{"compound": "fcc La", "space_group": "Fm-3m", "method": "PBEsol with the coupling to phonons", "remark": "relaxed again to a volume 9% smaller than its try's", "Sommerfeld coefficient [mJ/(mol K²)]": 17.79, "experiment": "Sommerfeld coefficient = 11.3 mJ/(mol K²) (β)"}
{"compound": "Ba2Pt4AgSn3", "space_group": "P-4m2", "method": "DFT (r2SCAN)", "energy above the convex hull [meV atom⁻¹]": 38, "E_coh [eV atom⁻¹]": 4.69, "density of states at the Fermi energy [per eV per atom]": 0.49, "bare electronic specific heat coefficient γ [mJ/(mol K²)]": 11.5, "theoretical density [g cm⁻³]": 10.52, "spin-orbit-corrected formation energy per atom [eV atom⁻¹]": -0.709}
{"compound": "cubic Li2MgCl4", "space_group": "Fd-3m, #227", "method": "r²SCAN+rVV10, quasi-harmonic to first order, at constant pressure, with the electrons' part, if any", "constant-pressure heat capacity C_p at room temperature computed with the r2SCAN functional [J/(mol K)]": 166.6}
{"compound": "tetragonal YNiSiN(1 0 0) surface", "space_group": "P4/nmm, #129", "system": "3.6 Å film", "method": "PBEsol+DMFT", "Sommerfeld coefficient γ [mJ/(mol K²)]": 3.996}
{"compound": "tetragonal LaAl2Ge2", "space_group": "I4/mmm, #139", "method": "DFT (r2SCAN)", "energy above the convex hull [meV atom⁻¹]": 99, "E_coh [eV atom⁻¹]": 4.22, "density of states at the Fermi energy [per eV per atom]": 0.38, "bare electronic specific heat coefficient γ [mJ/(mol K²)]": 4.45, "theoretical density [g cm⁻³]": 5.45, "experiment": "LaAl2Ge2 (P-3m1): Sommerfeld coefficient = 5 mJ/(mol K²) (below about 8 K, from the heat capacity)"}
{"compound": "tetragonal YCoRuSi2", "space_group": "I-4m2, #119", "method": "DFT (r2SCAN)", "energy above the convex hull [meV atom⁻¹]": 5, "E_coh [eV atom⁻¹]": 5.76, "density of states at the Fermi energy [per eV per atom]": 0.37, "bare electronic specific heat coefficient γ [mJ/(mol K²)]": 4.35, "theoretical density [g cm⁻³]": 6.52}
{"compound": "columbite-type MgNb2O6", "method": "r²SCAN, quasi-harmonic to first order, at constant pressure, with the electrons' part, if any", "constant-pressure heat capacity C_p at room temperature computed with the r2SCAN functional [J/(mol K)]": 167.4}
{"compound": "VMoP2", "space_group": "Pmm2", "system": "1 + 1 superlattice", "method": "PBEsol+DMFT", "Sommerfeld coefficient γ [mJ/(mol K²)]": 6.236}